First-principles data

According to r2SCAN, crystalline WC on amorphous ZrO2 with 2 O/nm² between them (remark: a learned potential made the glass) has a work function of the separated electrode of 5.314 eV and a W_sep (unrelaxed) of 2.897 J/m².

At the r2SCAN level, tetragonal Ti-V-Pt compound Ti2VPt [P42/mmc] shows a Ti 3d projected DOS at the Fermi level (states/eV per Ti atom) of 1.03, a V 3d projected DOS at the Fermi level (states/eV per V atom) of 1.00 and a Pt 5d projected DOS at the Fermi level (states/eV per Pt atom) of 0.25.

At the r2SCAN level, tetragonal V-Ni-Pd compound VNi2Pd [I4/mmm] shows an imaginary part of the interband dielectric function at 3 eV of 19 and an imaginary part of the interband dielectric function at 5 eV of 5.9.

At the r²SCAN + SOC level, holes in SrAgTeF [P4/nmm] shows a (PF/τ)_max (600 K, abs(S) ≥ 100 μV/K) of 17 ×10¹⁰ W/(m K² s).

At the r²SCAN+U level, rhombohedral perovskite LaCuO3 shows a shear elastic modulus of 70 GPa and an E-modulus of 186 GPa.

According to r²SCAN+U+rVV10, trigonal rubidium iron molybdenum oxide RbFeMo2O8(0001) [P-3] has a surface ionization potential of 6.43 eV.

At the r2SCAN level, the (110) surface of CrRh3 [Pm-3m] (ending in half a plane of Rh over CrRh) shows a perpendicular relaxation of the outermost rhodium atoms away from the slab's central plane of -0.15 Å.

At the PBEsol level, MgHgZnS3 [P3m1] shows an electron effective mass m* of 0.12 m₀.

According to SCAN, HfZrMoZn [P4mm] has an electronic DOS in a window of about ±0.2 eV centered on the Fermi energy of 0.859 states/eV per atom and a Fermi-surface average of v_F of 3.883 10⁵ m/s.

According to r²SCAN+rVV10, a ZrSSe/PtSTe van der Waals heterostructure (remark: unreliable, as it has next to no gap) has an areal binding energy of 15.0 meV/Å², an interlayer distance of 3.60 Å and an interface dipole of 0.297 eV.

At the r2SCAN level, orthorhombic Ca-Pt-Au compound Ca7Pt2Au2 [Imm2] shows a bandwidth of hyperbolic dispersion of 0.00 eV and an average imaginary part of the interband relative permittivity (800–2500 nm) of 32.

At the r²SCAN with HSE06 band edges level, Ag vacancy in chalcopyrite AgGaSe2 [I-42d] (in the growth that favours it most) shows a charge-state +1 formation energy (E_F at the VB maximum) of 1.22 eV, a charge-state 0 formation energy (E_F at the VB maximum) of 0.67 eV and a charge-state -1 formation energy (E_F at the VB maximum) of 0.72 eV.

At the r2SCAN level, rhombohedral Na8Si7O18 [R-3m] shows a mean atomic volume of 11.1 Å³ per atom.

According to LDA, WC-type TaC has a mean atomic volume of 11.2 Å³ per atom. Experiment gives TaC (Fm-3m) a volume of 11.04 Å³/atom (diffraction).

At the r²SCAN + SOC level, conduction electrons in rhombohedral GaAlAsP [R3m] shows a S at carrier concentration 1e+18 cm⁻³ and T = 300 K of -490 μV K⁻¹, a S at carrier concentration 1e+19 cm⁻³ and T = 300 K of -295 μV K⁻¹, a S at carrier concentration 1e+20 cm⁻³ and T = 300 K of -121 μV K⁻¹ and a S at carrier concentration 1e+21 cm⁻³ and T = 300 K of -44 μV K⁻¹.

At the MS1 level, monoclinic cerium bromide Ce2Br5 [P21/m] shows a magnetic moment per atom of 0.43 μ_B/atom.